DFT results

Ni8GaGe2 (Immm, orthorhombic) by PET-OMat-S (machine-learned potential) → lowest optical phonon at the zone centre (negative if imaginary) 87.07 cm⁻¹
SrNi2Ge (P63/mmc, hexagonal), Cu dopant on a Ni site (CuNi), 1/16 substitution by HSE12s → density of states within about 0.4 eV of the Fermi level 0.423 states/eV per atom
Sn2PtS5Se (Cm), sheet, 2 layers by HSE06+D3(BJ) → theoretical band gap 2.1 eV
Ba2ZnSb2 (Ibam), C on Sb's site, in the growth that favours it most by r²SCAN+rVV10 with HSE06 band edges (remark: further charges may be stable) → formation energy with Fermi level in mid gap 3.84 eV
YAm2O6 (Immm) by DFT (r2SCAN) → states at the Fermi level 0.44 per eV per atom
HfZr5N5 (C2/m) by DFT (r2SCAN) → elastic constant (C11) 398 GPa, elastic constant (C12) 160 GPa, elastic constant (C13) 135 GPa, elastic constant (C22) 398 GPa, elastic constant (C23) 160 GPa, elastic constant (C33) 394 GPa
MgPt9Al2 (P4/mmm), Si substituting for Al, 1 in 8 by DFT (r2SCAN) → density of states within about 0.4 eV of the Fermi level 0.605 states/eV per atom
calcium fluoride hydride (P4/nmm, tetragonal) by hybrid DFT (HSE06) → density 2.451 g/cm³, mean distance to the nearest neighbour 2.363 Å
K2ZnF4 (I4/mmm) by DFT (r2SCAN) → volume 15 Å³/atom; vs observed: volume = 15.42 Å³/atom (diffraction)
NiIrSe4 (P2/m) by r²SCAN+rVV10 → plasma frequency 3.17 eV, rms Fermi velocity 4.66 ×10⁵ m/s, resistivity times mean free path 24.8 ×10⁻¹⁶ Ω m², lowest plasma frequency 2.06 eV, highest plasma frequency 3.91 eV, resistivity times mean free path along best axis 17.8 ×10⁻¹⁶ Ω m²
MgAl2Si2 (P-3m1, trigonal) by DFT (r2SCAN) → percent change of axes for 1 percent of volume (a) 0.25, percent change of axes for 1 percent of volume (c) 0.49
SnSi4 (Imma), on the lattice of GeSi4 by DFT (r2SCAN) → mean distance to the nearest neighbour 2.341 Å, mean distance from the Sn site to its 4 nearest neighbours 2.571 Å
Ti6In2C (Fm-3m, cubic) by DFT (r2SCAN) → absorption of a small sphere in water (400 to 700 nm) 14 μm²/μm³, absorption of a small sphere in water (700 to 1350 nm) 4.6 μm²/μm³
cadmium(II) oxide (P3m1, trigonal) by DFT (PBEsol) → lowest optical phonon at the zone centre (negative if imaginary) 30.53 cm⁻¹
MgHg4Te5 (I-4m2), interstitial Ag by r²SCAN+rVV10 → volume that one added Ag atom takes up 22.1 Å³, change of the cell's net moment with one Ag atom added 0.00 μB
amorphous Hf–Al–Y–La–O–N (17 at.% Hf, 12.2 at.% Al, 5.9 at.% Y, 4.3 at.% La, 46 at.% O and 14.5 at.% N) by r²SCAN+rVV10 (remark: a learned potential made the glass) → density 6.860 g/cm³, Young's modulus 123.132 GPa, mean coordination of the cations 5.502, mean bond length 2.134 Å, formation energy -3.077 eV/atom
α-zirconium nitride iodide, free holes by r²SCAN with spin–orbit coupling → highest power factor over relaxation time (with a coefficient of at least 100 microvolt per K, 300 K) 4.2 ×10¹⁰ W/(m K² s)
Y2Fe2Rh2IrB4 (Fmmm) by DFT (r2SCAN) → electrons per atom (filled shells, Y 4d) 1.9, band centre from the Fermi level (filled shells, Y 4d) -3.07 eV, electrons per atom (filled shells, Fe 3d) 6.7, band centre from the Fermi level (filled shells, Fe 3d) -2.85 eV, electrons per atom (filled shells, Rh 4d) 8.2, band centre from the Fermi level (filled shells, Rh 4d) -4.04 eV
LaCoAl4 (Pmma, orthorhombic) by DFT (r2SCAN) → zero point swelling 0.54 % of volume, volume at 300 K 18.30 Å³/atom, density at 300 K 4.63 g/cm³, static bulk modulus 88 GPa, bulk modulus at 0 K 86 GPa, bulk modulus at 300 K 84 GPa; vs observed: volume = 18.40 Å³/atom (diffraction), density = 4.61 g/cm³ (orthorhombic)
BaCa4Cu2N4 (P4/ncc) by DFT (r2SCAN) → nearest neighbours (Cu–N) 1.85 Å, nearest neighbours (Ca–N) 2.38 Å, nearest neighbours (Ba–N) 2.90 Å
CaYCuSe3 (Cmcm, orthorhombic) by HSE06 with spin–orbit coupling → undoped conductivity over relaxation time (a, 900 K) 0.00013 ×10¹⁸ per Ω m s, undoped conductivity over relaxation time (b, 900 K) 4.9e-05 ×10¹⁸ per Ω m s, undoped conductivity over relaxation time (c, 900 K) 8.1e-05 ×10¹⁸ per Ω m s
Tm4Ni2InGe4 (C2/m, monoclinic) by DFT (r2SCAN) → unscreened plasma energy of free electrons 2.55 eV, least unscreened plasma energy over polarisations 2.11 eV, lowest plasmon 15.54 eV, sunlight absorbed by an opaque piece 49 %, daylight through a 10 nm film 23 %, width of hyperbolic range 0.00 eV
PbIn2SnO6 (R-3), at 6 GPa by DFT (PBEsol) → mean electron mass 0.28 m_e
Y3Ru3Ga (Cmcm, orthorhombic) by DFT (r2SCAN) → states at the Fermi level per eV per atom of its element (Y 4d) 0.43, states at the Fermi level per eV per atom of its element (Ru 4d) 0.76, states at the Fermi level per eV per atom of its element (Ga 4s) 0.017, states at the Fermi level per eV per atom of its element (Ga 4p) 0.20